lithium iron oxide LiFeO₂ [P2/c] / DFT-PBEsol / V/N 8.7 Å3/atom
Au-Zn compound Au₂Zn₇ [P-3m1] / DFT-r2SCAN / V/N 14.8 Å3/atom
K2TlInSe4 [I-4] / r2SCAN+rVV10 / V/N 32.1 Å3/atom
Ta-V-Mo compound Ta₄VMo [Amm2] / DFT-r2SCAN / V/N 16.9 Å3/atom
VFe2Ir [F-43m] / DFT-r2SCAN / V/N 12.9 Å3/atom
Y-Co-Ni-Ga compound YCo₂NiGa₄ [R-3m], -0.5% uniaxial deformation along [0001] / DFT-PBEsol / V/N 14.6 Å3/atom
V2PdN [R3m] / BLYP / V/N 12.3 Å3/atom
MoPd2Ir [Cmcm] / HSEsol / V/N 14.2 Å3/atom
FeMoO4 [P2/c] / r2SCAN+U / V/N 11.2 Å3/atom
W-Mo compound W₅Mo₇ [P2/m], +2% isotropic strain within the (001) plane / PET-OMat-S (machine-learned potential) / V/N 16.3 Å3/atom
Cs5NbS4Br2 [Amm2] / r2SCAN+rVV10 / V/N 41.2 Å3/atom
ordered Sn₀.₂₅Ge₀.₇₅Te [Pmn2₁] / r2SCAN+rVV10 / V/N 28.5 Å3/atom
lanthanum actinium oxide LaAcO₃ [P3m1] / DFT-r2SCAN / V/N 17.4 Å3/atom
titanium vanadium selenide TiV₃Se₈ [R-3m] / r2SCAN+rVV10 / V/N 21.3 Å3/atom
sodium nickel germanide Na₂Ni₃Ge₅ [Ibam] / r2SCAN+rVV10 / V/N 15.9 Å3/atom
silver scandium vanadium oxide AgScV₂O₇ [C2] / DFT-r2SCAN / V/N 13.7 Å3/atom
Hf-Ti-Mn-Al compound Hf₂TiMnAl₃ [P6mm] / r2SCAN+rVV10 (remark: doubtful) / V/N 17.1 Å3/atom
TaNbPd [P4/nmm] / DFT-HSE06 / V/N 16.8 Å3/atom
lanthanum iron carbide LaFe₂C₂ [I4/mmm] / DFT-PBEsol / V/N 12.0 Å3/atom
cubic diamond (C) / PBEsol, at 300 K with vibrations, on the crystal relaxed again in that / V/N 5.7 Å3/atom [expt.: volume = 5.67 Å³/atom (323 K, diffraction)]
BeTe [P42/mnm] / DFT-r2SCAN / V/N 23.8 Å3/atom
CuGa3Se5 [P1] / r2SCAN+rVV10 / V/N 23.0 Å3/atom
lead tin hafnium oxide Pb₃SnHf₂O₉ [P4/mmm], at a pressure of 1.5 GPa / CHGNet 0.3.0 (machine-learned potential) / V/N 14.1 Å3/atom
Ti3Cr3CN5 [P3m1] / DFT-r2SCAN / V/N 9.4 Å3/atom
ordered Cu₂Hf₀.₅Zr₀.₅Te₃ [Cm] / DFT-PBEsol / V/N 23.9 Å3/atom
AgScTe₂O₈ [Cmmm] / DFT-r2SCAN / V/N 12.6 Å3/atom
copper vanadium telluride Cu₃VTe₄ [P-42m] / r2SCAN+rVV10 / V/N 24.6 Å3/atom
Nb-Ru-In compound Nb₂Ru₂In [Cmcm] / DFT-r2SCAN / V/N 16.4 Å3/atom
Sc-Ru-Ag compound Sc₂RuAg₃ [P4/mmm] / DFT-r2SCAN / V/N 17.8 Å3/atom
silver fluoride Ag₅F₆ [C2/m] / DFT-r2SCAN / V/N 15.1 Å3/atom
platinum sulfide Pt₂S₃ [R-3m], at a pressure of 3 GPa / rev-vdW-DF2 / V/N 17.0 Å3/atom
scandium gallium oxide ScGaO₃ [Pna2₁] / DFT-r2SCAN / V/N 11.3 Å3/atom